Simulation summary

DFT-LDA predicts that monoclinic AgBa<sub>2</sub>Pd<sub>2</sub> in C2/c has a mean atomic volume of 25 Å³ per atom. r2SCAN meta-GGA predicts that orthorhombic ordered Mg<sub>0.5</sub>Cd<sub>0.5</sub>Te in Amm2 (+3% uniaxial strain along [010]) has a mean atomic volume of 35 Å³ per atom. DFT (PBEsol) predicts that pyrite-type GeN<sub>2</sub> has a mean atomic volume of 9 Å³ per atom. HSE06 hybrid DFT gives Zn4Sn3SiP8 in C2 (+1.2% biaxial strain in the (001) plane) a mean atomic volume of 22 Å³ per atom. r2SCAN meta-GGA gives trigonal HfO<sub>9</sub>Ru<sub>2</sub>Sr<sub>3</sub> in P-3m1 a mean atomic volume of 13 Å³ per atom. r2SCAN meta-GGA gives triclinic CGe<sub>4</sub>PbSi<sub>4</sub> in P1 a mean atomic volume of 20 Å³ per atom. r²SCAN+rVV10 gives SiTeSe in P21/c a mean atomic volume of 31 Å³ per atom. r2SCAN meta-GGA gives cubic double perovskite CdO<sub>6</sub>Sr<sub>2</sub>W in Fm-3m a mean atomic volume of 14 Å³ per atom. HSE12s gives orthorhombic Hf<sub>3</sub>Mg<sub>3</sub>NiPd<sub>5</sub> in Cmm2 (at 8 GPa) a mean atomic volume of 16 Å³ per atom. r²SCAN+rVV10 predicts that orthorhombic AgCuGe<sub>4</sub>N<sub>6</sub> in Amm2 has a mean atomic volume of 12 Å³ per atom. HSE06+D3 predicts that tetragonal Ag<sub>3</sub>Al<sub>2</sub>InTe<sub>6</sub> in I-4 has a mean atomic volume of 30 Å³ per atom. r2SCAN meta-GGA predicts that monoclinic Cu<sub>2</sub>Fe<sub>5</sub>Ni<sub>2</sub>O<sub>12</sub> in C2/m has a mean atomic volume of 10 Å³ per atom. r²SCAN+rVV10 gives monoclinic Rh<sub>2</sub>SeSi<sub>2</sub> in P2<sub>1</sub> a mean atomic volume of 16 Å³ per atom. r2SCAN meta-GGA gives Pd3Ge in Pm-3m a mean atomic volume of 15 Å³ per atom. r²SCAN+rVV10 gives SiH3F in P21/c a mean atomic volume of 12 Å³ per atom. AM05 predicts that tetragonal Ag<sub>2</sub>MgSr<sub>3</sub> in P4/mmm has a mean atomic volume of 30 Å³ per atom. r2SCAN meta-GGA predicts that orthorhombic Hf<sub>4</sub>N<sub>2</sub>Rh in Cmcm has a mean atomic volume of 15 Å³ per atom. DFT (PBEsol) gives tetragonal ordered Sr<sub>0.25</sub>Ca<sub>0.75</sub>S in P4/mmm a mean atomic volume of 23 Å³ per atom. r2SCAN meta-GGA predicts that cubic AgGa<sub>2</sub>Sc in Fm-3m has a mean atomic volume of 18 Å³ per atom. PET-OMat-S (machine-learned potential) gives trigonal Al<sub>2</sub>As<sub>3</sub>Ga<sub>2</sub>N in P3m1 a mean atomic volume of 20 Å³ per atom. HSE06+D3 gives orthorhombic As<sub>2</sub>Ca<sub>3</sub>Cs<sub>4</sub>S<sub>2</sub> in Cccm a mean atomic volume of 35 Å³ per atom. HSE06 hybrid DFT gives orthorhombic ordered Mg<sub>0.5</sub>Hg<sub>0.5</sub>S in Pmc2<sub>1</sub> a mean atomic volume of 24 Å³ per atom. DFT (PBEsol) gives triclinic HPRb in P1 a mean atomic volume of 27 Å³ per atom. revTPSS gives cubic FMg<sub>6</sub>NSiSn in F-43m a mean atomic volume of 17 Å³ per atom. DFT (PBEsol) gives rhombohedral Pd<sub>3</sub>Si<sub>4</sub> in R-3m (-1.2% biaxial strain in the (0001) plane) a mean atomic volume of 15 Å³ per atom. MACE-MPA-0+D3(BJ) (machine-learned potential) predicts that tetragonal Ga<sub>2</sub>SeSi in I-42d has a mean atomic volume of 23 Å³ per atom. r2SCAN meta-GGA predicts that monoclinic BCl<sub>5</sub>Ho<sub>2</sub>Sc<sub>2</sub> in C2/m has a mean atomic volume of 23 Å³ per atom. r2SCAN meta-GGA predicts that tetragonal NiPt in I4/mmm has a mean atomic volume of 13 Å³ per atom. Experiment gives Cl3CsPb (Pm-3m) a volume of 35.22 Å³/atom (diffraction). r²SCAN+rVV10 gives cubic Cl<sub>3</sub>CsPb a mean atomic volume of 36 Å³ per atom. r2SCAN meta-GGA gives tetragonal AlNSr in P4/nmm a mean atomic volume of 19 Å³ per atom. r2SCAN meta-GGA predicts that cubic AlY<sub>3</sub> in Pm-3m has a mean atomic volume of 27 Å³ per atom. r²SCAN+rVV10 gives monoclinic RbTe<sub>8</sub>Zr<sub>5</sub> in C2/m a mean atomic volume of 30 Å³ per atom.